[PBEsol+DMFT at 600 K with a fixed double counting, paramagnetic] monoclinic Nb3V2Te4 (C2/m), double counting: fixed, bands: pbesol, kelvin: 600: paramagnetic DMFT band gap = 0.0 eV, ratio of the DMFT effective mass to the band mass = 1.46, Sommerfeld parameter γ per f.u. in dynamical mean-field theory (DMFT) = 25.7 mJ/(mol K²), DMFT long-time local moment along one axis in the paramagnetic state, maximum over sites = 0.70 Bohr magnetons, largest single-axis instantaneous local moment from dynamical mean-field theory = 2.07 Bohr magnetons
[r²SCAN] orthorhombic Au2ZnIn2 (Pmmn): average net Bader charge per Au atom = -0.91 e, average net Bader charge per Zn atom = 0.51 e, average net Bader charge per In atom = 0.65 e
[r²SCAN+U] cubic MnInF3 (Pm-3m): calculated bandgap = 3.25 eV
[r²SCAN] tetragonal Ni5Pd3 (P4/mmm): E_form = 0.04 eV per atom
[r²SCAN] orthorhombic Sc5MnRh6 (Immm): mean energy for a set of vacant lattice sites = 1.86 eV
[r²SCAN+rVV10] Ba8PdGa2 (C2/m): E_form = -0.27 eV per atom
[r²SCAN] triclinic Au2ScRuO6 (P1): maximum on-site magnetic moment = 1.40 Bohr magnetons, saturation magnetization = 0.00 T, magnitude of the spin polarisation P at the Fermi energy = 0.00 %, energy change from FM to the most stable non-FM ordering = -84 meV per magnetic atom
[r²SCAN] PbFCl-type NdSF, (001) slab, outermost layer S, subsurface Nd: S surface-atom displacement along the outward normal, referenced to the slab center = 0.08 Å
[r²SCAN+rVV10] orthorhombic RbLaUS4 (Imma): shortest U–S distance = 2.70 Å, shortest La–S distance = 2.90 Å, shortest Rb–S distance = 3.08 Å
[r²SCAN] HfRhIrSn (I-4m2): ⟨ε_2^inter⟩ (800–2500 nm) = 27
[r²SCAN+D4] monoclinic Ca4GdO(BO3)3 (GdCOB) (Cm): elastic constant C33 = 170 GPa, elastic constant C44 = 28.1 GPa, elastic constant C66 = 53.2 GPa
[r²SCAN] monoclinic La8Ni2Ru (C2/m): average net Bader charge per La atom = 0.58 e, average net Bader charge per Ni atom = -1.42 e, average net Bader charge per Ru atom = -1.81 e
[r²SCAN] AuGeTeO6 (C2/c): shortest Ge–O distance = 1.85 Å, shortest Te–O distance = 1.90 Å, shortest Au–O distance = 2.12 Å
[r²SCAN] tetragonal Rh4Zn3Si (I4/mmm): ⟨ε_2^inter⟩ (800–2500 nm) = 15
[HSE06] NbMoTi2O8 (C222), -4.5% biaxial strain in the (001) plane: maximum atom-resolved spin moment = 2.377 Bohr magnetons
[r²SCAN] Na3Li3Sc2F12 garnet: energy above the convex hull = 0.0 meV/atom, cohesion energy = 4.90 eV per atom, density ρ = 2.78 g/cm^3
[r²SCAN with HSE06 band edges] chalcopyrite GaAlAs2 (I-42d), Si on Al's site: no. of unpaired e⁻ (charge +1) = 0.00, no. of unpaired e⁻ (charge 0) = 1, no. of unpaired e⁻ (charge -1) = 0.00
[HSE06] gamma-tellurium dioxide (P212121), Fe substitutional on Te (Fe_Te): trap level E_t − E_v (4−/2−) = 3.96 eV, trap depth E_c − E_t (4−/2−) = 0.29 eV
[PBEsol] orthorhombic Mg12Ag2AlGa (Cmmm), (001) biaxial strain, ε = +1%: electronic DOS in a window of about ±0.4 eV centered on the Fermi energy = 0.383 states/eV per atom, strain energy E_s = 0.409 meV/atom, mean biaxial stress (tension positive) = 0.274 GPa
[r²SCAN+rVV10] monoclinic TaTeS (P21/m): ⟨ε_2^inter⟩ (800–2500 nm) = 19
[r²SCAN+rVV10] monoclinic TlIn2PaCl8 (P2/m): energy above the convex hull = 80 meV/atom, cohesion energy = 3.67 eV per atom, density ρ = 4.05 g/cm^3, energy of formation including the spin-orbit interaction = -1.579 eV per atom
[r²SCAN+U and HSE06] hexagonal Mg2Co3O8 (P63mc) (remark: signs depend on the cell's orientation): piezoelectric constant e15 = 0.22 C/m², piezoelectric constant e31 = 0.23 C/m², piezoelectric constant e33 = -0.11 C/m²
[r²SCAN] padmaite (BiPdSe) (remark: metallic, and in good metals electrons carry most of the heat): electronic thermal conductivity from the Wiedemann–Franz law at 300 K = 15 W/(m K), B/G = 2.82, longitudinal acoustic velocity = 3.65 km/s, transverse elastic wave velocity v_t = 1.79 km/s, mean sound speed = 2.01 km/s, Debye temperature = 211 K, glass limit of κ_lat = 0.50 W/(m K); vs lab value: Debye temperature 186 K (calorimetric, low-temperature heat capacity)
[HSE06] tetragonal CsNaBr2 (P4/nmm): calculated minimum direct energy gap = 5.215 eV
[PBEsol] monoclinic CdHgZn3S3Te2 (Cm): lowest optical phonon frequency at Γ (imaginary shown as negative) = 23.51 cm⁻¹
[r²SCAN] Sr3ZnNb2O9 (P-3m1): avg. Bader vol. (Sr) = 16.5 Å^3, avg. Bader vol. (Zn) = 8.1 Å^3, avg. Bader vol. (Nb) = 8.6 Å^3, avg. Bader vol. (O) = 13.3 Å^3
[r²SCAN+U] tetragonal Cr2TiO4 (I41/amd), T/K = 600: κ_L ∥ a (within one 100 nm grain) = 5.0 W/(m K), single-grain lattice thermal conductivity κ_l (b axis, 100 nm grain) = 5.0 W/(m K), single-grain lattice thermal conductivity κ_l (c axis, 100 nm grain) = 0.79 W/(m K)
[r²SCAN+U shifted to the HSE06 gap] monoclinic LiBaNiF6 (Cc): direct optical absorption onset E_onset at 1 μm⁻¹ = 3.29 eV, calculated energy difference ΔE (absorption onset minus band gap) = 0.03 eV, direct optical absorption onset E_onset at 10 μm⁻¹ = 5.45 eV, direct optical absorption coefficient α at λ = 589 nm = 0.00 per μm, ideal solar cell efficiency η (thickness L = 0.5 μm, direct absorption) = 1.2 %
[HSE06] C4N4S3 (Pbcn): calculated direct gap E_g^dir = 3.64 eV, calculated band gap including spin-orbit coupling = 3.59 eV
[r²SCAN] CaMg2CdSe4 (Fmmm): E_form = -1.42 eV per atom
[r²SCAN] monoclinic K3Lu(PO4)2 (potassium lutetium double phosphate) (P21/m): specific isochoric heat capacity c_v at T = 298 K = 0.524 J g⁻¹ K⁻¹
[r²SCAN] tetragonal TaMn2FeC (P4/mmm): average spin moment per Mn atom including induced moments = 0.83 Bohr magnetons, average spin moment per Fe atom including induced moments = 1.36 Bohr magnetons